VPd4Au3 in I4/mmm was studied in DFT (r2SCAN), where its energy of formation equals -0.2 eV/atom.

Within Boltzmann equation in r2SCAN, K2Te2 in P63/mmc is found to have a share of the lattice thermal conductivity that is tunnelling between modes at 300 K by the Boltzmann equation in r2SCAN of 11.67 %, a ratio of the best direction's lattice thermal conductivity to the worst's at 300 K by the Boltzmann equation in r2SCAN of 1.59, a lattice thermal conductivity in its worst direction at 300 K by the Boltzmann equation in r2SCAN of 0.40 W/(m K), a mean width of the phonons, as a share of their frequency, at 300 K by the Boltzmann equation in r2SCAN of 7.10 % and a mean lattice thermal conductivity in r2SCAN at 300 K of 0.56 W/(m K).

Within HSEsol, SiTe in Cmc21 is found to have a theoretical smallest direct gap of 1.035 eV.

amorphous Zr50Ti39Nb11 oxide was studied in r2SCAN+rVV10 (remark: a learned potential made the glass), where its harmonic heat capacity (100 K) equals 0.194 J/(g K), its harmonic heat capacity (150 K) equals 0.312 J/(g K), its harmonic heat capacity (200 K) equals 0.405 J/(g K), its harmonic heat capacity (250 K) equals 0.474 J/(g K), its harmonic heat capacity (300 K) equals 0.525 J/(g K) and its harmonic heat capacity (400 K) equals 0.590 J/(g K).

PtNi4In in P-6m2 was studied in SevenNet-l3i5 (machine-learned potential) (remark: without LO-TO splitting), where its top optical phonon equals 240 cm-1.

Within DFT (r2SCAN), TmPaGe2O8 in I-4m2 is found to have an electron density of states mass of 31 m_e, an effective density of conduction states at 300 K of 4.4e+21 per cm³ and a distance to the next conduction band of 0.00 eV.

Within r2SCAN+U, Ba3Cu2HgO6 in P4/mmm is found to have an energy of formation of -1.9 eV/atom.

Within DFT (r2SCAN), Li3YSc2S3Te3 in P31m (-0.8% biaxial strain in the (10-10) plane) is found to have a lowest optical phonon at the zone centre (negative if imaginary) of 67.54 cm⁻¹.

Pt(Zn) in Ba3ZnPtO6 in R-3c was studied in hybrid DFT (HSE06) (remark: further charges may be stable), where its transition level above valence band (+2/0) equals 0.49 eV, its transition level below conduction band (+2/0) equals 3.83 eV, its transition level above valence band (0/-2) equals 3.11 eV and its transition level below conduction band (0/-2) equals 1.20 eV.

Within DFT-PBEsol, Cs2TaNbO6 in R3m is found to have a density of 7.261 g/cm³, a mean distance to the nearest neighbour of 2.084 Å, a lattice constant a of 5.893 Å, a lattice constant c of 14.50 Å and a mean distance from the Cs site to its 12 nearest neighbours of 2.954 Å.

amorphous NiLaP (atomic ratio Ni:La:P = 82:12:6) was studied in DFT (r2SCAN) (remark: a learned potential made the glass; this method failed its lab check), where its vibrational thermal conductivity at 300 K equals 0.63 W/(m K).

Within a model fitted to full electron-phonon transport (PBEsol, on bands fitted to HSE06's), In3GaO6 in R-3 is found to have a best power factor with electrons, as a mean over directions, by a model fitted to full matrix elements of 5.5 μW/(cm K²).

Within DFT (r2SCAN), Mo2AsP3 in Cm is found to have a width of hyperbolic range of 0.03 eV and a mean interband ε2 from 800 to 2500 nm of 9.3.

MnFe2Ni3 in P4/mmm was studied in MEAM (force field), where its volume equals 12 Å³/atom.

Ba3Tm4O9 in R32 was studied in DFT (r2SCAN), where its strongest Raman line equals 164 cm-1 and its mean electronic permittivity equals 3.92.

Within hybrid DFT (HSE06), MoO3-II in P21/m (+1.5% shear strain between [100] and [010]) is found to have a theoretical band gap of 3.2 eV. Experiment gives unstrained MoO3 (orthorhombic layered, Pnma) a band gap of 3.0 eV.